DFT results

compound	symmetry	system	functional	remark	result	expt.
orthorhombic Ca3PbH2	Cmcm	(110) surface, 13.9-Å-thick slab	r2SCAN	-	surface energy γ 0.88 J m-2	-
monoclinic In5Br4I	C2/m	[001], [010] shear strain component = +3.6%	SevenNet-l3i5 (machine-learned potential)	-	E_strained − E_unstrained 1.141 meV atom⁻¹; shearing stress 0.256 GPa	-
orthorhombic MgSiN2	-	conduction electrons	r2SCAN + SOC	-	thermopower at 900 K for a doping level of 1e+18 cm⁻³ -507 uV/K; thermopower at 900 K for a doping level of 1e+19 cm⁻³ -312 uV/K; thermopower at 900 K for a doping level of 1e+20 cm⁻³ -135 uV/K	-
tetragonal Ti2VAu	P4_2/mmc	-	HSE06	-	calculated electronic band gap 0.00 eV	-
hexagonal YNi2Sb	P6_3/mmc	-	r2SCAN	-	mean ε2 over 800–2500 nm (interband only, no Drude term) 26	-
Heusler Fe2TiSn	Fm-3m	-	r2SCAN	-	Fermi-level density of states g(EF) in the presence of SOC 0.55 per eV per atom	-
orthorhombic RbLiUSe3	Cmcm	-	r2SCAN+rVV10	-	hole effective mass along [001] 4.8 mₑ; m*h,a 6.4 mₑ; b-axis hole effective mass 38 mₑ	-
cubic Sc4As3Se	Pm-3m	chlorine at the selenium position (Cl_Se), 1 in every 4 substituted	SG4	-	ΔE_sub 0.72 eV	-
tetragonal K2CdI2F2	I4/mmm	-	r2SCAN+rVV10 shifted to the HSE06 gap	-	n⊥c (λ = 589 nm) 1.79; RI at 589 nm (along c) 1.97	-
hexagonal Ca4OCl6	P6_3mc	T = 300 K	r2SCAN	-	median phonon MFP for thermal transport 10 nm; median velocity of the phonons responsible for heat conduction 2.4 km/s; median phonon lifetime (heat-carrying modes) 2.9 ps	-
monoclinic Hf3N4	C2/m	interstitial hafnium (Hf_i)	r2SCAN with HSE06 band edges	further charges may be stable	Ec − ε(+1/0) 0.00 eV	-
hexagonal Y2NbCu6	P6/mmm	-	PET-OMat-S (machine-learned potential)	-	G_VRH 27.87 GPa; aggregate Young's modulus Y (VRH) 75.82 GPa; C11 166.9 GPa; C12 95.66 GPa; C13 69.89 GPa; C33 85.22 GPa	-
monoclinic Y7O6F9	C2	-	r2SCAN	-	electron effective mass along the c axis 1.7 mₑ; effective mass of electrons along the crystallographic b axis 1.9 mₑ; me* along a 8.5 mₑ	-
Ca5Ge2Bi	I4/mcm	-	r2SCAN+rVV10	-	density ρ 4.07 g/cm^3; energy above the lowest-energy combination of other phases -17 meV atom⁻¹; cohesive energy of the solid 3.59 eV per atom; density of states at the Fermi energy 0.06 per eV per atom	-
rhombohedral GaSnBr3	R3c	-	r2SCAN+rVV10	-	Vzz(Ga) -1.11 ×10²¹ V/m²; EFG asymmetry (Ga) 0.00; size of the Ga NMR quadrupolar coupling CQ 4.57 MHz; highest nuclear quadrupole resonance frequency of gallium 2.28 MHz; Vzz(Sn) -9.27 ×10²¹ V/m²; EFG asymmetry (Sn) 0.00	-
monoclinic Sr2ZrMoO6	P2_1/c	-	r2SCAN+U	-	bulk modulus 167 GPa	-
tetragonal CuInTe2	I-42d	under uniaxial strain of -1.5% in the [001] direction	PET-OMat-S (machine-learned potential)	-	V/N 31.1 Å³ per atom	unstrained CuInTe2 (I-42d): volume = 29.33 Å³/atom (diffraction)
Cr3S4-type FeTi2S4	-	-	r2SCAN	-	bulk resistivity times mean free path along the axis where the product is largest 53.8 ×10⁻¹⁶ Ω m²; spin polarization P of the electric current -41 %	-
Bi2CuInSe5	Cmc21	-	r2SCAN+rVV10 shifted to the HSE06 gap	-	na(589 nm) 4.98; refractive index along the b axis at 589 nm 4.72; RI at 589 nm (along c) 4.64	-
orthorhombic Hf2N	Pnnm	-	r2SCAN	-	Vzz(Hf) 19.2 ×10²¹ V/m²; EFG asymmetry (Hf) 0.31; size of the Hf NMR quadrupolar coupling CQ 1567 MHz; highest nuclear quadrupole resonance frequency of hafnium 333 MHz; Vzz(N) 0.35 ×10²¹ V/m²; EFG asymmetry (N) 0.18	-
trigonal HfZr3P4	P3m1	-	r2SCAN	-	nearest-neighbour Hf–P distance 2.56 Å; nearest-neighbour Zr–P distance 2.58 Å	-
tetragonal Mg3LiCu2	P4/mmm	-	LDA	-	near-Fermi-level density of states (DOS, window half-width ≈ 0.2 eV) 0.342 states/eV per atom	-
monoclinic ZrSnS2Se2	Cc	-	SevenNet-l3i5 (machine-learned potential)	-	E_form -0.87 eV per atom	-
SrV4O10	P-1	-	r2SCAN+U	-	phonon contribution to the Helmholtz free energy (T = 50 K) 74 meV atom⁻¹; phonon contribution to the Helmholtz free energy (T = 100 K) 72 meV atom⁻¹; phonon contribution to the Helmholtz free energy (T = 200 K) 64 meV atom⁻¹; phonon contribution to the Helmholtz free energy (T = 298 K) 49 meV atom⁻¹; phonon contribution to the Helmholtz free energy (T = 600 K) -32 meV atom⁻¹; phonon contribution to the Helmholtz free energy (T = 1000 K) -194 meV atom⁻¹	-